Within r²SCAN, harmonic, ZrMoN (#129) is found to have a ratio of the lowest phonon gap's upper edge to its lower (1 if there is no gap) by r2SCAN of 1.4, a zero-point energy by r2SCAN of 55.3 meV per atom and a vibrational entropy at 298 K by r2SCAN of 64.8 J/(mol K).
Within PBEsol+DMFT, V5FeC2 (Pmn21) is found to have an electronic heat capacity coefficient γ of 29.312 mJ/(mol K²).
Sc2Cu3Zn (P63/mmc) was studied in DFT-r2SCAN, where its energy above hull equals 5 meV/atom, its cohesive energy equals 3.82 eV/atom, its states at Fermi level equals 0.64 per eV per atom, its unenhanced Sommerfeld coefficient equals 9.06 mJ/(mol K²) and its density equals 6.33 g/cm³.
Within r²SCAN+rVV10, quasi-harmonic to first order, at constant pressure, with the electrons' part, if any, NaGaTe₂ (#140) is found to have a heat capacity at constant pressure at 300 K by r2SCAN of 100.8 J/(mol K).
Sr6AgN (C2/m) was studied in r²SCAN+rVV10, where its energy above hull equals 65 meV/atom, its cohesive energy equals 2.73 eV/atom, its states at Fermi level equals 0.60 per eV per atom, its unenhanced Sommerfeld coefficient equals 11.36 mJ/(mol K²) and its density equals 3.42 g/cm³.
TiTa8Nb2 (C2/m) was studied in DFT-r2SCAN, where its energy above hull equals 29 meV/atom, its cohesive energy equals 7.36 eV/atom, its states at Fermi level equals 1.35 per eV per atom, its unenhanced Sommerfeld coefficient equals 35.0 mJ/(mol K²), its density equals 14.13 g/cm³ and its formation energy with spin-orbit coupling equals 0.018 eV/atom.
In the lab, RuAl2 (orthorhombic TiSi2 type, Fddd) shows a heat capacity of 62.01 J/(mol K) (ceramic, 300 K, laser flash). Within DFT-PBEsol, RuAl₂ (#139) is found to have a lowest optical phonon at the zone centre (negative if imaginary) of 252.2 cm⁻¹, a mean linear thermal expansion coefficient at 300 K of 8.094 10⁻⁶/K, a thermal expansion coefficient across the c axis at 300 K of 6.489 10⁻⁶/K, a thermal expansion coefficient along the c axis at 300 K of 11.30 10⁻⁶/K, a mean Grüneisen parameter at 300 K of 1.668 and a heat capacity at constant pressure at 300 K of 65.22 J/(mol K).
Within PBEsol+DMFT, Zr₂CuPdAl₂ (#12) is found to have an electronic heat capacity coefficient γ of 18.024 mJ/(mol K²).